Crystal  Symmetry  Case  lab value  Functional  Remark  Result
MoIr  P4/mmm  on the lattice of VIr  -  optB88-vdW  -  lowest optical phonon at the zone centre (negative if imaginary) 166.6 cm⁻¹
RbTaV2O8  Pnma, No. 62  -  -  r2SCAN  -  mean Bader charge (Rb) 0.91 e; mean Bader charge (Ta) 3.10 e; mean Bader charge (V) 2.28 e; mean Bader charge (O) -1.07 e
C10H8Br2Cl2N2Pt  P-1, No. 2  P = 4 GPa  C10H8Br2Cl2N2Pt (P-1) at ambient pressure: volume = 13.07 Å³/atom (150 K, diffraction)  r2SCAN+D3(BJ)  -  volume 10.9 Å³ per atom
MnRuP  Pnma  -  -  r2SCAN  -  field gradient Vzz (Mn) -1.14 ×10²¹ V/m²; field gradient's asymmetry (Mn) 0.76; quadrupole coupling size (Mn) 9.12 MHz; highest NQR line (Mn) 2.51 MHz; field gradient Vzz (Ru) -3.52 ×10²¹ V/m²; field gradient's asymmetry (Ru) 0.37
ZrPdAl5  P4/mmm, No. 123  -  -  r2SCAN  -  states at the Fermi level per eV per atom of its element (Zr 4d) 0.73; states at the Fermi level per eV per atom of its element (Pd 4d) 0.14; states at the Fermi level per eV per atom of its element (Al 3p) 0.24
trigonal magnesium antimonide  -  -  band gap = 0.82 eV (0 K)  GW (G₀W₀@r2SCAN)  -  theoretical least direct gap 2.10 eV; quasiparticle weight at valence top 0.77; quasiparticle weight at conduction bottom 0.78; theoretical band gap with spin-orbit coupling 0.84 eV; theoretical least direct gap with spin-orbit coupling 1.99 eV
TaTiW2  Pmma, No. 51  2/2 SL  -  PET-MAD-S 1.6 (machine-learned potential)  -  formation energy -0.04 eV per atom
magnesia  Fm-3m, No. 225  Sc atom occupying a Mg lattice site adjacent to a Ti atom occupying a Mg lattice site  -  r2SCAN  -  transition level above valence band (+3/+2) 2.08 eV; transition level above valence band (+2/+1) 3.49 eV; transition level above valence band (+1/0) 4.72 eV
BaSrAg4Ge2Si2  Amm2, No. 38  +4.5% equibiaxial strain in (001)  -  PBEsol  doubtful  energy relative to the unstrained cell 26.42 meV/atom
Mg3Zn2Se5  I-4m2  -  -  PBEsol  -  hole mass (harmonic mean over directions) 0.384 m_e; shear modulus (Hill average) 18.58 GPa; Young's modulus (Hill average) 50.01 GPa; elastic constant C11 86.65 GPa; elastic constant C12 28.36 GPa
Sc5Ni2As  I4/mcm, No. 140  -  -  r2SCAN  -  reflectance (450 nm) 42 %; reflectance (550 nm) 45 %; reflectance (633 nm) 53 %; reflectance (650 nm) 53 %
CaRuSb  P4/nmm  -  -  r2SCAN  -  bulk modulus 74 GPa
Ba3AgO  C2/m, No. 12  -  -  r2SCAN+rVV10  -  daylight through a 10 nm film 64 %; width of hyperbolic range 0.00 eV; mean interband ε2 from 800 to 2500 nm 20
NaMnCl4  C2/c, No. 15  -  -  HSE06  -  theoretical layer band gap 2.76 eV
Fm-3m LiBr(100) on P3121 Te(10-10)  -  -  -  r2SCAN+rVV10  -  work of separation 0.193 J/m²; shortest distance across 3.36 Å; interface dipole -0.0540 eV
CaY2AgAu2Al3  Amm2, No. 38  -  -  r2SCAN  -  permittivity at 633 nm (ε1) -3.3; permittivity at 633 nm (ε2) 15
CaRu2Ni3  P6/mmm, No. 191  -  -  TPSS  -  density of states within about 0.4 eV of the Fermi level 1.378 states/eV per atom; spin polarisation near the Fermi level -24.36 %; largest spin moment on one atom 0.633 μB
NiGePoO  P4/nmm, No. 129  -  -  r2SCAN+rVV10  -  states at Fermi level with spin-orbit coupling 0.27 per eV per atom
MoAlSb  I4mm, No. 107  -  -  vdW-DF  -  volume 18.3 Å³ per atom
Hf2InO  P63/mmc, No. 194  -  -  PBEsol  -  volume 16.2 Å³ per atom
AgCrTiS4  P2/m  -  -  r2SCAN  -  distance to the next valence band of its spin 0.10 eV
Au2ZnAl2  Pmmn, No. 59  -  -  r2SCAN  -  plasma frequency 7.00 eV; rms Fermi velocity 11.7 ×10⁵ m/s; resistivity times mean free path 12.1 ×10⁻¹⁶ Ω m²; lowest plasma frequency 5.73 eV; highest plasma frequency 7.59 eV; resistivity times mean free path along best axis 10.4 ×10⁻¹⁶ Ω m²
La2BiAsO6  Cmc21, No. 36  -  -  r2SCAN  -  hole mass (along b) 5.1 m_e; hole mass (along c) 6.1 m_e; hole mass (along a) 9.7 m_e
bixbyite scandia  -  F atom occupying an O lattice site adjacent to a F atom occupying an O lattice site  -  PBE0  -  metastable transition level above valence band (+2/+1) 5.41 eV; metastable transition level above valence band (+1/0) 5.36 eV